Simulation summary

Crystal & Symmetry & System & Functional & Remark & Result & lab value \\
\hline
ZrAu3Al2 & P63/mmc & - & r2SCAN meta-GGA & - & interband ε$_{2}$ at 0.5 eV 51; interband ε$_{2}$ at 0.75 eV 56; interband ε$_{2}$ at 1 eV 49; interband ε$_{2}$ at 1.25 eV 31; interband ε$_{2}$ at 1.5 eV 26; interband ε$_{2}$ at 2 eV 18 & - \\
RuTi$_{3}$ & Immm, orthorhombic & constrained to the Zr$_{3}$Ru lattice & r2SCAN meta-GGA & - & softest optical mode frequency at q = 0 (negative if unstable) 66.38 cm-1 & - \\
C$_{36}$H$_{30}$N$_{4}$ & P$\bar{1}$, triclinic & - & r2SCAN+rVV10 & - & energy above the convex hull 197 meV atom⁻¹; cohesive energy per atom 5.21 eV per atom; theoretical density 1.30 g/cm³ & - \\
GeSb2Te4 & R3m & F on Te's site, site 3a at 0 0 0.11, in the growth that favours it most & r2SCAN+rVV10 with HSE06 band edges & - & formation energy ΔE$_{f}$ with the Fermi level at the center of the bandgap 0.84 eV & - \\
La2GeI2 & R-3m & holes & r2SCAN+SOC & The undoped crystal's own electrons and holes change the coefficient by 10 μV/K or more up to 10¹⁹ per cm³ at 600 K and up to 10²⁰ at 900 K, and the second set's often at heavier doping and lower temperature too. Those values, of which some even have their sign reversed, hang on the gap, and on giving electrons and holes the same relaxation time. r2SCAN usually makes a gap too narrow. HSE06 gives these bands a gap of 0.60 eV & 600 K Seebeck coefficient when doped to 1e+18 carriers per cubic centimeter -139 μV/K; 600 K Seebeck coefficient when doped to 1e+19 carriers per cubic centimeter 458 μV/K; 600 K Seebeck coefficient when doped to 1e+20 carriers per cubic centimeter 366 μV/K; 600 K Seebeck coefficient when doped to 1e+21 carriers per cubic centimeter 172 μV/K & - \\
As$_{2}$GaIn$_{3}$Sb$_{2}$ & C2/m, monoclinic & - & HSE06 hybrid DFT & - & DOS within ~0.2 eV of E$_{F}$ 0.405 states/eV per atom; G$_{H}$ 23.96 GPa; Hill-averaged Young's modulus 63.44 GPa; ν$_{VRH}$ 0.324; aggregate compressional wave velocity V$_{P}$ 3.659 km s⁻¹; speed of sound (shear waves, polycrystal) 1.867 km s⁻¹ & - \\
AlAuLa$_{4}$ & P2$_{1}$/m, monoclinic & - & r2SCAN meta-GGA & - & unscreened plasma energy of the conduction electrons 2.42 eV; minimum principal-axis bare plasma energy ħω_p,min 2.31 eV; lowest plasmon frequency 11.50 eV; LSPR quality factor −ε′/ε″ (λ = 633 nm) 0.43; α$_{s}$ (opaque sample) 35 %; T$_{lum}$ (film thickness 10 nm) 23 % & - \\
GeMn$_{3}$Ta$_{2}$ & P6$_{3}$/mmc, hexagonal & - & r2SCAN meta-GGA & - & Fermi-level density of states 0.75 per eV per atom & - \\
Cs2SnGe3O9 & P63/m & at 600 K & r2SCAN meta-GGA & - & lattice thermal conductivity 1.1 W/(m·K); lattice thermal conductivity without isotope scattering 1.2 W/(m·K); lattice thermal conductivity at a crystallite size of 100 nm 1.1 W/(m·K); thermal diffusivity due to phonons 0.49 mm²/s; C$_{V}$/V 2.34 MJ/(m³ K); C$_{v}$-weighted anharmonic phonon linewidth as % of frequency 7.8 & - \\
Ga$_{4}$IrRh$_{2}$Y & R$\bar{3}$m, rhombohedral & - & r2SCAN meta-GGA & - & interband ε$_{2}$ at 3 eV 12; interband ε$_{2}$ at 5 eV 7.1 & - \\
BiAlGeO5 & C2/c & - & r2SCAN meta-GGA & - & theoretical density 6.85 g/cm³ & - \\
sphalerite TeZn & - & - & GW (G₀W₀@r2SCAN) & - & computed energy band gap 2.4 eV & band gap = 2.26 eV (298 K) \\
Pnma Cr3C(010) on P63/mmc Ru(0001) & - & - & r2SCAN+rVV10 & - & ideal work of separation 6.16 J/m²; minimum distance across the interface d$_{min}$ 2.35 angstrom; contact potential difference -1.04 eV & - \\
Y8Al7VO24 & P-1 & - & r2SCAN meta-GGA & - & formation energy from the elements -3.6 eV per atom & - \\
Ag$_{5}$AsF$_{2}$O$_{4}$ & Amm2, orthorhombic & - & r2SCAN meta-GGA & - & mean Bader atomic volume of silver 18.1 Å3; mean Bader atomic volume of arsenic 7.8 Å3; mean Bader atomic volume of oxygen 12.7 Å3; mean Bader atomic volume of fluorine 12.3 Å3 & - \\
Sc2O3 & Ia-3 & N migration by the vacancy mechanism, bixbyite, on O's site, paired with a vacancy of O, charge -1 & r2SCAN meta-GGA & - & E$_{mig}$ for 3D diffusion 2.74 eV; highest transition-state energy among solute hops 2.73 eV & - \\
MoN$_{6}$W$_{2}$ & C222, orthorhombic & at a pressure of 1 GPa & DFT (PBEsol) & doubtful & average high-frequency dielectric constant 11.82; long-wavelength refractive index n$_{∞}$ averaged over polarisation directions 3.438 & - \\
Zr$_{5}$Si$_{3}$/InGaP$_{2}$(001) & - & - & r2SCAN meta-GGA & - & specific interfacial energy -0.47 J/m² & - \\
InS$_{3}$Sc & Cmc2$_{1}$, orthorhombic & - & r2SCAN meta-GGA & signs depend on the cell's orientation & second-order non-linear optical coefficient d31 17.3 pm/V; second-order non-linear optical coefficient d33 -17.0 pm/V; second-order non-linear optical coefficient d32 4.10 pm/V & - \\
Lu2O2(O2) & C2/m & O vacancy, site 4i at 0.4 0 0.55 & r2SCAN with HSE06 band edges & - & ε(0/-1) − E$_{v}$ 2.77 eV; E$_{c}$ − ε(0/-1) 3.16 eV; ε(-1/-2) − E$_{v}$ 3.08 eV; E$_{c}$ − ε(-1/-2) 2.84 eV; ε(-2/-3) − E$_{v}$ 3.35 eV; E$_{c}$ − ε(-2/-3) 2.58 eV & - \\
In$_{6}$LaNi$_{3}$ (001) & Pmmn, orthorhombic & In termination above 2 In & r2SCAN meta-GGA & - & work function Φ 4.4 eV & - \\
GeOSr$_{3}$ & Imma, orthorhombic & - & r2SCAN+rVV10 & - & atomic volume 25 Å3/atom & GeOSr3 (Pnma): volume = 25.73 Å³/atom (diffraction) \\
FeGa$_{2}$Si & P6$_{3}$/mmc, hexagonal & -1.2% biaxial strain parallel to (0001) & HISS & - & softest optical mode frequency at q = 0 (negative if unstable) 112.0 cm-1 & - \\
Al$_{2}$Ca$_{3}$P$_{4}$ & C2/c, monoclinic & Ca on the Al site (Ca$_\text{Al}$) & r2SCAN with HSE06 band edges & further charges may be stable & ε(0/-1) − E$_{v}$ 0.15 eV; E$_{c}$ − ε(0/-1) 1.77 eV & - \\